First-principles data

With r²SCAN+rVV10, we obtain for NSe2 (P1) an elastic constant (C44) of 3.0 GPa, an elastic constant (C55) of 1.1 GPa, an elastic constant (C66) of 11.6 GPa, an elastic constant (C14) of -0.3 GPa, an elastic constant (C15) of 0.5 GPa and an elastic constant (C16) of 0.3 GPa. Calculations on Cd2SnGeO6 (R3) (temperature: 300, bands: hse06, carriers: electrons, doping: 19) with derived from HSE06 and from r²SCAN's bands fitted to HSE06's (with spin-orbit coupling) yield a computed band gap with spin-orbit coupling of 3.02 eV. Calculations on Ni2InSbO6 (R3) with r²SCAN+U yield a highest phonon frequency of 693 cm-1, a mean phonon frequency of 363 cm-1, a Debye temperature of the mean phonon frequency of 696 K, a widest phonon gap of 24 cm-1, a zero point energy of 67.5 meV/atom and an isochoric specific heat at 298 K of 0.423 J/(g K). Calculations on α-cristobalite SiO2 (P4_12_12) with r2SCAN yield a static dielectric constant of 3.9. In the lab, it shows a static permittivity of 3.81 (cristobalite, ceramic, microwave frequency). With r²SCAN with HSE06 band edges, we obtain for a crystalline Ru3Zn gate on amorphous HfO2 (remark: a learned potential made the glass; doubtful) a hole barrier of 3.421 eV. With revTPSS, we obtain for SmScO3 (Pnma) an isotropic shear modulus of 85.6 GPa, an isotropic Young's modulus of 220 GPa, an isotropic Poisson's ratio of 0.285, an elastic constant C11 of 299 GPa, an elastic constant C12 of 116 GPa and an elastic constant C13 of 129 GPa. With r²SCAN+rVV10, we obtain for lead tin telluride (PbSnTe2) (R3m) (remark: without LO-TO splitting) a highest zone-center phonon frequency of 138 cm-1. Measurements on Pb0.5Sn0.5Te (alloy, cubic rocksalt, Fm-3m) find a highest zone-centre phonon of 41.13 cm⁻¹ (300 K, inelastic neutron scattering). Calculations on Sr2Cu (C2/m) with r2SCAN yield a mean Bader charge (Sr) of 0.85 e and a mean Bader charge (Cu) of -1.71 e. Calculations on intermetallic Hf2Pt3Zn2 (C2/m) with r2SCAN yield an interband ε2 (0.5 eV) of 51, an interband ε2 (0.75 eV) of 49, an interband ε2 (1 eV) of 37, an interband ε2 (1.25 eV) of 27, an interband ε2 (1.5 eV) of 25 and an interband ε2 (2 eV) of 17. Calculations on intermetallic La2Ru2Cu (C2/c) with r2SCAN yield an interband ε2 (0.5 eV) of 72, an interband ε2 (0.75 eV) of 52, an interband ε2 (1 eV) of 39, an interband ε2 (1.25 eV) of 35, an interband ε2 (1.5 eV) of 32 and an interband ε2 (2 eV) of 26. Calculations on ordered Sc0.25Al0.75N (Amm2) with r2SCAN yield a volume of 11.4 Å³/atom. Calculations on conduction-band electrons in AgGeSbO5 (C2/c) with HSE06 + spin-orbit coupling yield a Seebeck coefficient at 600 K (doping 1e+18 per cm³) of -436 μV/K, a Seebeck coefficient at 600 K (doping 1e+19 per cm³) of -243 μV/K and a Seebeck coefficient at 600 K (doping 1e+20 per cm³) of -87 μV/K. Calculations on conduction-band electrons in Sr2NbO3N (Cmcm) with HSE06 + spin-orbit coupling yield a Seebeck coefficient at 600 K (doping 1e+18 per cm³) of -539 μV/K, a Seebeck coefficient at 600 K (doping 1e+19 per cm³) of -341 μV/K and a Seebeck coefficient at 600 K (doping 1e+20 per cm³) of -146 μV/K. Calculations on lithium calcium osmium oxide (LiCa3OsO6) (R-3c) with HSEsol yield a volume of 11.7 Å³/atom. When it is measured, the volume is 12.17 Å³/atom (290 K, diffraction). Calculations on Mn3O2F4 (P4_2/mnm) with r²SCAN+U shifted to the HSE06 gap yield a refractive index at 589 nm (across c) of 1.87 and a refractive index at 589 nm (along c) of 2.04. Calculations on Y2P4O13 (C222_1) with HSE06 yield a computed least direct gap of 7.61 eV and a computed band gap with spin-orbit coupling of 7.61 eV. With r2SCAN, we obtain for intermetallic LaPt3Cu2 (P6/mmm) a quadrupole coupling size (Cu) of 31.2 MHz and a highest NQR line (Cu) of 15.6 MHz. With SevenNet-l3i5 (machine-learned potential), we obtain for La5P4Sb (R-3m) an elastic constant C44 of 46.58 GPa, a Poisson's ratio (Hill average) of 0.290, a longitudinal speed of sound in a polycrystal of 4.648 km/s, a transverse speed of sound in a polycrystal of 2.526 km/s and an elastic Debye temperature of 273.2 K. Calculations on C11H8F7N2O3PS (Pc) with r²SCAN+rVV10 yield an electrons per atom (filled shells, O 2p) of 4.8, a band centre from the valence band top (filled shells, O 2p) of -2.31 eV, an electrons per atom (filled shells, N 2p) of 3.2, a band centre from the valence band top (filled shells, N 2p) of -6.16 eV, an electrons per atom (filled shells, S 3p) of 1.4 and a band centre from the valence band top (filled shells, S 3p) of -5.61 eV. With r2SCAN, we obtain for intermetallic Co4Pt3 (I4/mmm) a states at the Fermi level per eV per atom of its element (Co 3d) of 0.84 and a states at the Fermi level per eV per atom of its element (Pt 5d) of 0.46. With r2SCAN, we obtain for Pb8S3Se4Te (P4/mmm) a computed smallest direct gap of 0.357 eV. With r2SCAN, we obtain for Zn3CdIn2P2N8 (P1) a mean electron effective mass of 0.24 m_e. With r2SCAN, we obtain for intermetallic FeIr5 (Amm2) a field gradient Vzz (Fe) of 0.68 ×10²¹ V/m² and a field gradient's asymmetry (Fe) of 0.77. Calculations on lithium nickel oxide (Li2Ni3O6) (P-1) with r²SCAN+U yield a computed least direct gap of 0.84 eV. With r2SCAN, we obtain for nickel zinc silicide (NiZnSi) (P4/nmm) an absorption of a small sphere in water (400 to 700 nm) of 20 μm²/μm³ and an absorption of a small sphere in water (700 to 1350 nm) of 6.3 μm²/μm³. With r²SCAN+SOC, we obtain for Sc4Pd5In (P4/mmm) a formation energy of -0.87 eV/atom. With r2SCAN, we obtain for zirconium titanium bismuth phosphide (Zr3TiBi2P2) (P3m1) a lowest optical phonon at the zone centre (negative if imaginary) of 70.34 cm⁻¹. Calculations on AgInTeSe (I2_12_12_1) with r²SCAN+rVV10 yield a density of 5.86 g/cm³, an energy above competing phases of 11 meV/atom and a cohesive energy of 3.16 eV/atom. With r2SCAN, we obtain for magnesium aluminum oxide (MgAl10O16) (R3m) (at 600 K) a lattice thermal conductivity within one 100 nm grain (a) of 9.3 W/(m K), a lattice thermal conductivity within one 100 nm grain (b) of 9.3 W/(m K) and a lattice thermal conductivity within one 100 nm grain (c) of 6.5 W/(m K). With BLYP, we obtain for Cs2Li2SSe (P4mm) (remark: doubtful) a hole mass (harmonic mean over directions) of 1.164 m_e. With r²SCAN+rVV10, we obtain for TiBi4 (P4/mcc) an interband ε2 (0.5 eV) of 85, an interband ε2 (0.75 eV) of 46, an interband ε2 (1 eV) of 35, an interband ε2 (1.25 eV) of 26, an interband ε2 (1.5 eV) of 26 and an interband ε2 (2 eV) of 29. Calculations on lutetium scandium thallium selenide (LuScTl2Se4) (P2/m) with PBEsol (remark: doubtful) yield a mean electron effective mass of 0.73 m_e.